DFT results

Calculations on bromine (Fm3̄m) with r²SCAN+D3 yield a mean atomic volume of 25.3 Å³/atom. In experiments on Br (Cmce), the volume is 31.89 Å³/atom (5 K, diffraction). Calculations on AcSn₂Br₇ (P2₁/m) with r²SCAN+rVV10 yield a mean atomic volume of 33.0 Å³/atom. With DFT (PBE), we obtain for WC-type zirconium monotelluride (+1.2% uniaxial strain along [0001]) a mean atomic volume of 24.2 Å³/atom. Measurements on unstrained ZrTe (P-6m2) find a volume of 23.68 Å³/atom (diffraction). Calculations on Li₂CrF₅ (C2/m) with r²SCAN+U yield a mean atomic volume of 11.2 Å³/atom. With PBE+D3(BJ), we obtain for B1 magnesium sulfide a mean atomic volume of 17.1 Å³/atom. Experiment gives it a volume of 17.61 Å³/atom (diffraction). With r2SCAN meta-GGA, we obtain for RhSbTe (Pca2₁) a mean atomic volume of 22.4 Å³/atom. Calculations on TaW₂ (I4/mmm) with r2SCAN meta-GGA yield a mean atomic volume of 16.5 Å³/atom. With r2SCAN meta-GGA, we obtain for K₃Sc₂V₃O₁₂ (Ia3̄d) a mean atomic volume of 13.8 Å³/atom. With RPBE, we obtain for rock-salt titanium nitride (at 1.5 GPa) a mean atomic volume of 9.7 Å³/atom. In experiments on TiN (Fm-3m) at ambient pressure, the volume is 9.49 Å³/atom (diffraction). Calculations on Ti₂InC MAX phase (at 10 GPa) with DFT (PBEsol) yield a mean atomic volume of 13.8 Å³/atom. With r2SCAN meta-GGA, we obtain for Os2MoAl (Fm-3m) a mean atomic volume of 14.3 Å³/atom. With DFT (PBE), we obtain for lead tetrafluoride (I4₁/a) a mean atomic volume of 18.9 Å³/atom. As measured, PbF4 (I4/mmm) has a volume of 14.48 Å³/atom (diffraction). With r2SCAN meta-GGA, we obtain for C14 Mo₂Co₃Si a mean atomic volume of 11.9 Å³/atom. With PET-OMAD-S (machine-learned potential), we obtain for RuIrNiAl3 (P4mm) a mean atomic volume of 12.8 Å³/atom. Calculations on potassium tetrafluoroaurate (I4/mcm) with DFT-LDA yield a mean atomic volume of 15.6 Å³/atom. In experiments on it, the volume is 17.01 Å³/atom (diffraction). Calculations on cobalt oxyhydroxide (Pmn2₁) (no spin) with r²SCAN+U yield a mean atomic volume of 6.8 Å³/atom. Measurements on CoO(OH) (P63/mmc) find a volume of 7.77 Å³/atom (diffraction).